Computed values

Ag(001) bonded to W2C(101)
functional: r²SCAN+rVV10
reversible work per unit area to separate the interface into two free surfaces: 2.67 J m⁻²
work of adhesion (limited to the metal's work of cohesion): 2.59 J m⁻²
Young contact angle θY: 0 deg
interfacial distance: 1.93 angstrom

SrO2 in #71
functional: r²SCAN
mean atomic volume: 15.2 Å^3/atom
observed: SrO2 (I4/mmm): volume 13.76 Å³/atom (diffraction)

Gd3CsNa2S6 in #12
functional: PBEsol
lowest ω_opt(Γ) (< 0 if imaginary): 63.99 cm⁻¹

Ba2ZnGe2O7 in #113
functional: r²SCAN
mean Ba Bader volume: 24.8 Å³
mean Zn Bader volume: 11.2 Å³
mean Ge Bader volume: 8.4 Å³
mean O Bader volume: 16.6 Å³

Mg2SnGeP4 in #82, V_Mg defect, site 2a at 0 0 0
functional: r²SCAN with HSE06 band edges
emission bandwidth at room temperature for electron capture by a center of charge -1: 0.29 eV

PbPd(BO3)2 in #148
functional: r²SCAN
in-plane electron effective mass m*ab: 2.4 m_0
electron effective mass along the c axis: 4.0 m_0

GeC2N2S2 in P-1
functional: LDA
theoretical minimum direct energy gap: 1.924 eV

HfNbSi2As2 in #99
functional: r²SCAN
bulk modulus K: 146 GPa